DFT results

crystal  space group  case  method  computed Eg^dir [eV]  experiment
wurtzite GeC  P6_3mc, no. 186  +1% isotropic strain within the (0001) plane  GW (G0W0@PBE)  3.526  -
wurtzite ZnSe  P6_3mc, no. 186  -  DFT (PBEsol)  1.279  band gap 2.8 eV (wurtzite)
orthorhombic Hf1 O4 Ti1  P2_12_12, no. 18  sheared by +3% between the [100] and [010] axes  hybrid DFT (HSE06)  4.293  -
trigonal Al1 B1 N1 P1  P3m1, no. 156  +1.6% isotropic strain within the (0001) plane  SCAN  1.687  -
rhombohedral Al1 Ga3 O6  R3, no. 146  +2% isotropic strain within the (0001) plane  DFT (LDA)  3.156  Al0.5Ga1.5O3 (alloy, monoclinic beta, C2/m): band gap 5.15 eV (film, XPS energy loss onset)
tetragonal Mg1 O3 Zn2  I-4m2, no. 119  -1% isotropic strain within the (100) plane  HSE06@PBE  3.252  Mg1 O3 Zn2 (alloy, P63mc): band gap 3.99 eV (film, optical transmission)
rhombohedral Cd2 Se1 Te1(11-20) slab  R3m, no. 160  t_film = 6.8 Å  HSE06@PBE  2.068  -
orthorhombic Ba3 O9 Ti2 Zr1  Cmmm, no. 65  -1.6% uniaxial strain parallel to [100]  DFT (PBE)  2.061  -
anatase TiO2  I41/amd  at 4.5 GPa  HSEsol  3.890  TiO2 (anatase, I41/amd) at ambient pressure: smallest direct gap 3.98 eV (experiment quoted from earlier work)
hexagonal delafossite ScCuO2  -  -  hybrid DFT (HSE06)  3.842  ScCuO2 (3-layer polytype, R-3m): optical gap 3.88 eV (powder, UV-vis absorption spectra)
AlInN2  P2/m  P2/m order with 67% unlike pairs  PBE0@PBE  3.704  Al0.5In0.5N (alloy, wurtzite, P63mc): optical gap 2.56 eV (film, sputtered on sapphire, degenerate n-type 10^20-10^21 cm-3, Burstein-Moss shifted)
tetragonal O2 Zr1  P4_2/nmc, no. 137  at 2.5 GPa  HSEsol  5.792  O2 Zr1 (tetragonal, P42/nmc): smallest direct gap 5.87 eV (film, nanostructure, 5 nm layers in Al2O3 nanolaminate, Al2O3 absorption subtracted, optical transmission and reflection)
Br6 Si1 Zn1  -  nanosheet  HSE06@PBE  3.618  -
rock-salt RbCl  Fm-3m  -  GW (G0W0@PBE)  7.862  band gap 8.3 eV
rhombohedral Na1 O2 Tl1  R-3m, no. 166  at 1.5 GPa  DFT (PBEsol)  0.780  -
GeSe  -  sheet, -1% biaxial strain in its plane  DFT (PBE)  1.070  -